First-principles data

1. BaAuZn2Ge (I4mm): DFT (r2SCAN) theoretical band gap in the presence of spin-orbit coupling 0.00 eV
2. CaLa3Al8 (P3m1): DFT (r2SCAN) L* 83, CIELAB red-green coordinate a* -1, CIELAB b* -1, chroma C* 1
3. cubic zirconium carbide: PET-MAD (a learned potential that was trained on r2SCAN), at its own relaxed structure and not DFT's mean atomic volume 13.2 Å³/atom [measured: volume 12.98 Å³/atom (298 K, diffraction)]
4. orthorhombic CaAg(010) on a t-HfO₂(100) substrate: r2SCAN+rVV10 shortest interfacial contact distance 2.24 Å, interface dipole Δ 0.35 eV
5. zinc telluride, vacancy–H defect pair (Va_{Zn}–Hᵢ): hybrid DFT (HSE06) (remark: v_Zn–H_i(-3) is lower with its parts further apart) metastable ε(−2/−3) − Ev 0.85 eV, metastable Ec − ε(−2/−3) 1.38 eV
6. cubic barium disilicide, Na dopant on a Si site (Na_{Si}), 1 in every 16 substituted: mBJ theoretical maximum gap around the Fermi energy 0.339 eV, theoretical HOMO-LUMO energy gap ΔEHL 0.000 eV [measured: undoped BaSi2 (phase not stated): band gap 1.3 eV (indirect, approximate)]
7. ErMnGe (Pnma): DFT (r2SCAN) intensity reflection coefficient at 450 nm 48 %, intensity reflection coefficient at 550 nm 44 %, intensity reflection coefficient at 633 nm 44 %, intensity reflection coefficient at 650 nm 46 %
8. monoclinic CdCuAg₄ (C2/m): optB86b-vdW average DOS within approximately ±0.2 eV of the Fermi level 0.274 states/eV per atom
9. hexagonal FeSn(0001) on a hexagonal GaN(101̄0) substrate: r2SCAN+rVV10 shortest interfacial contact distance 2.17 Å, interface dipole Δ 0.0642 eV
10. orthorhombic Y₃GaSe₂ (Immm): PET-MAD-S 1.6 (machine-learned potential) E_form -1.69 eV atom⁻¹
11. K5TcO6 (C2/m): DFT (r2SCAN) mean atoms-in-molecules (AIM) basin volume for K 19.1 Å3, mean atoms-in-molecules (AIM) basin volume for Tc 8.6 Å3, mean atoms-in-molecules (AIM) basin volume for O 15.4 Å3
12. orthorhombic Ra₂B₅O₉I (Pnn2), F dopant on an O site (F_{O}), 4c site (0.06, 0.28, 0.42): hybrid DFT (HSE06) ε(+1/0) − Ev 4.70 eV, donor ionization energy (+1/0) 0.65 eV, acceptor ionization energy (0/−1) 5.16 eV, Ec − ε(0/−1) 0.19 eV
13. monoclinic Ti₆C₃O₂ (C2/m), (110) face, 8.7 Å thick film: AM05 (remark: doubtful: it includes the strain energy of another functional's geometry) surface energy σ 3.00 J m-2
14. cubic Laves phase HfCr₂: DFT (r2SCAN) single-axis rms displacement u_rms (Hf, 298 K) 0.066 Å, single-axis rms displacement u_rms (Cr, 298 K) 0.068 Å
15. orthorhombic Sn₂IF₃ (Cmcm), (100) face, outermost layer half a plane of Sn₂IF₃, subsurface Sn₂IF₃: DFT (r2SCAN) outward relaxation of surface I atoms relative to the slab center 0.10 Å, outward relaxation of surface F atoms relative to the slab center 0.03 Å, outward relaxation of surface Sn atoms relative to the slab center -0.27 Å
16. Mg2Cu3ZnS6 (P2/m): PET-OMAD-S (machine-learned potential) (remark: without LO-TO splitting) maximum zone-center phonon frequency (no LO-TO splitting) 341 cm⁻¹